In the laboratory, CrTe (NiAs type, P63/mmc, 4 atoms per cell, composition may deviate from nominal) shows a unit cell volume of 84 Å³.
According to lab measurements, Ba2H14Cl4O15 (C2/c, Z = 4, 150 K, diffraction) has a unit cell volume of 1590 Å³.
In the laboratory, BaTiO3 (E2_1 (perovskite type), Pm-3m, 5 atoms per cell, listed as cubic, diffraction) shows a unit cell volume of 63 Å³.
According to lab measurements, Mg3TeO6 (R-3, hexagonal axes, 60 atoms per cell, single crystal, X-ray diffraction) has a unit cell volume of 663 Å³.
In the laboratory, DyNiC2 (Amm2, Z = 2, diffraction) shows a unit cell volume of 96 Å³.
According to lab measurements, KBrO3 (R3m, hexagonal axes, Z = 3, 295 K, powder X-ray diffraction) has a unit cell volume of 255 Å³.
In the laboratory, NaNpH2O4 (P212121, 32 atoms per cell, 298 K, diffraction) shows a unit cell volume of 366 Å³.
According to lab measurements, MgCu2 (MgCu2 type (C15), Fd-3m, 24 atoms per cell) has a unit cell volume of 344 Å³.